The measured electron affinity of yttrium is 0.31 eV. What is the electron affinity of zirconium? It is 0.43 eV. The electron affinity of the niobium atom is 0.92 eV. The electron affinity of molybdenum is 0.75 eV. The electron affinity of ruthenium is 1.05 eV. In the gas phase, rhodium has an electron affinity of 1.14 eV as a free atom.